formula	symmetry	case	functional	result	lab value
NbNiTl	F4̄3m, #216	-	r2SCAN+rVV10	D_calc 11.06 g/cc; energy above the convex hull of competing phases 224 meV per atom; energy of cohesion 4.60 eV/atom	-
TiP-type AsHf	-	-	PBEsol with the coupling to phonons	Sommerfeld coefficient 1.61 mJ/(mol K²)	-
rock-salt FLi	-	-	CAM-B3LYP	calculated Eg (CAM-B3LYP) 15.08 eV	band gap 13.6 eV (direct, at zone centre)
B₅CMg₃	P6̄2m, #189	-	r2SCAN	transparency bandwidth above the lowest plasmon energy 1.92 eV; hyperbolic window width ΔE 0.00 eV; CIE 1976 a,b chroma 18; CIELAB L* 64; a* 17; b* 7	-
As₂Cd₂Sr	P3̄m1, #164	using the BaCd₂As₂ cell parameters	HSE06	calculated Eg (direct) 0.774 eV	-
γ-FeNaO₂	-	-	r2SCAN	cell volume per atom 13.8 Å^3/atom	FeNaO2 (Pna21): volume 13.60 Å³/atom (diffraction)
FeGdSi	P4/nmm, #129	wavelength: 633, thickness: 10	r2SCAN, from the optical spectrum	free-carrier plasma energy 3.27 eV	-
rock-salt BrNa	-	-	PBEsol	Hill shear modulus 12.12 GPa; Hill-averaged Young's modulus 30.60 GPa; C11 45.44 GPa; C12 9.45 GPa; C44 9.26 GPa; ν (Hill average) 0.262	shear modulus 11.6 GPa, Young's modulus 30 GPa (polycrystal, 298 K), C11 38.7 GPa (rock-salt, single crystal, 293 K), C12 10.01 GPa (300 K), C44 9.7 GPa (rock-salt, single crystal, 293 K), Poisson's ratio 0.267 (rock salt, 300 K, Hill average of single-crystal constants, ultrasonic pulse)
monoclinic LuNiO₃	-	-	HSE06	net spin moment 0.20 μ_B/atom	-
Te2SO7	Pmn21	-	r2SCAN	D_calc 4.48 g/cc; energy above the convex hull of competing phases -51 meV per atom; energy of cohesion 3.95 eV/atom	density 4.61 g/cm³ (calculated from X-ray cell)
cubic Laves phase Al₂La	-	-	PBEsol	heat of formation -0.51 eV/atom	formation enthalpy -150.7 kJ/mol
Cl₂CsISn	P4/mbm, #127	-	r2SCAN+rVV10	hole effective mass in the heaviest direction 0.22 mₑ; separation ΔE between the top valence band and the next lower band at the hole band edge 1.54 eV; closest approach in energy of the next band to the lowest conduction band in the vicinity of the CBM 0.55 eV; closest approach in energy of the top valence band to the next lower band around the VBM 1.42 eV; energy of the lowest opposite-spin conduction state above the conduction band minimum 0.00 eV; energy separation between the VBM and the opposite-spin valence band edge 0.00 eV	-
CClF₃	Cmc2₁, #36	-	HSE06	calculated band gap 8.60 eV	-
fluorite-type F₂Hg	-	-	MACE-MPA-0 (machine-learned potential)	cell volume per atom 15.2 Å^3/atom	volume 14.17 Å³/atom (diffraction)
BiClI₂	Immm, #71	-	an optimally tuned hybrid (PBE-based)	tuned short-range Hartree–Fock exchange fraction 35.9 %; spatial spread of the Wannier orbital on which the hybrid functional is tuned 2.34 Å²	-
LiMnS₂	I4̄2d, #122	-	r2SCAN+rVV10	net spin moment 0.00 μ_B/atom	-
10^18.35 cm⁻³ As-doped CdTe from growth at 950 °C and anion share 0.42	-	-	HSE (33% exact exchange) with PBEsol spin-orbit shift	acceptor depth 0.0821 eV	-
LaCoC₂H	Amm2, #38	-	r2SCAN	heat of formation -0.30 eV/atom	-
As₂Ba₂Co	C2/m, #12	-	r2SCAN+rVV10	largest site-resolved magnetic moment 2.07 μB; magnetisation μ0M 0.00 T; magnetic energy difference ΔE = E_other − EFM (lowest-energy other order) -38 meV per magnetic atom	-
MgRb₂S₄Si	I4̄2m, #121	start: r²SCAN	GW (G0W0 from r2SCAN)	calculated band gap 5.77 eV	-
MgZnO2	Pna21	-	r2SCAN, averaged at 300 K	mean hole effective mass mh* 3.87 mₑ	-
GaCrF6	R-3	-	r2SCAN+U	heat of formation -2.98 eV/atom	-
MnSb₄Ti	I422, #97	-	r2SCAN	cell volume per atom 21.8 Å^3/atom	-
Li6TaNbS8	F-43m	-	HSE06	calculated band gap 3.91 eV	-